Simulation summary

G0W0 with spin-orbit coupling run on monoclinic Hg2SO4 [#13] finished: calculated Eg = 3.99 eV
GGA-PBE run on Si [R-3m], Ga substituting for Si, under -2.4% of biaxial strain in the (111) plane, 1 in 32 (remark: doubtful) finished: substitution energy = 0.69 eV
PBE+D3 run on AgCl [P63mc] (remark: doubtful: it relaxed to a cell whose proportions differ from the given one's by over 8%) finished: softest optical mode frequency at q = 0 (negative if unstable) = 20.15 1/cm
an optimally tuned hybrid (PBE-based) run on trigonal BiLiSe2 [#164] finished: tuned short-range exact-exchange mixing parameter = 23.0 %, WF spread Ω for the orbital used to tune the hybrid = 3.61 Å²
GGA-PBEsol run on zinc-blende AlSb finished: D_calc = 4.209 g/cc, ⟨dNN⟩ = 2.671 angstrom, cell parameter a = 6.168 angstrom, average Sb-site bond length (4 nearest neighbors) = 2.671 angstrom; vs experiment: density 4.26 g/cm³ (cubic, 298 K), a = 6.136 Å (sphalerite, 298 K)
PET-OMAD-S (machine-learned potential) run on rock-salt SiC [#225] finished: relative energy E_rel vs. the P63mc (form 1) polymorph = 658.1 meV atom⁻¹
HSE06@PBE run on cubic K2SiF6 [Fm-3m], at 12 GPa finished: calculated Eg = 11.35 eV; vs experiment: K2SiF6 (Fm-3m) at ambient pressure: optical gap 9.6 eV (powder, 7.3 K, exciton peak in synchrotron VUV luminescence excitation spectrum)
GW (G₀W₀@r2SCAN) run on Cd(HCO2)(OH) [Pmn21], start: r²SCAN finished: calculated Eg = 5.90 eV